Calculated properties

WVO4 (I41md), [100] axis strained uniaxially by +1.5% by DFT-r2SCAN → mean atomic volume 10.6 Å^3/atom
Pd2CuIn (P4/mmm) by DFT-HSE06 → mean atomic volume 15.4 Å^3/atom
infinite-layer CaCuO2 by OFR2 → mean atomic volume 11.5 Å^3/atom
CrNi5C2N2 (Cm) by DFT-PBEsol → mean atomic volume 8.5 Å^3/atom
CsRbCaMgSb2 (Pm), 2 + 2 superlattice by DFT-r2SCAN → mean atomic volume 38.9 Å^3/atom
LiMgInCl6 (P-31c) by DFT-r2SCAN → mean atomic volume 22.8 Å^3/atom
CuPtCl5 (C2/c) by r²SCAN+U+rVV10 → mean atomic volume 23.1 Å^3/atom
CeHg (Pm-3m) by SOGGA → mean atomic volume 25.8 Å^3/atom; vs expt.: volume = 27.61 Å³/atom (diffraction)
TiAuAl2 (P4/mmm) by DFT-r2SCAN → mean atomic volume 15.7 Å^3/atom
Ta3MoSi2 (Fmm2) by r²SCAN+SOC → mean atomic volume 15.6 Å^3/atom
Rb2IF (P4/nmm) by r²SCAN+rVV10 → mean atomic volume 34.6 Å^3/atom
KU2Se6 (C2/m) by r²SCAN+rVV10 → mean atomic volume 27.2 Å^3/atom; vs expt.: KU2Se6 (Immm): volume = 27.17 Å³/atom (153 K, diffraction)
Li2AgBr2Cl (Cmc21) by r²SCAN+rVV10 → mean atomic volume 24.6 Å^3/atom
SnMo2Se5 (P63mc) by r²SCAN+rVV10 → mean atomic volume 23.5 Å^3/atom
InAlBi2 (Pmmn) by BEEF-vdW → mean atomic volume 29.5 Å^3/atom
Tl2GaPuBr6 (P21/c) by r²SCAN+U → mean atomic volume 35.4 Å^3/atom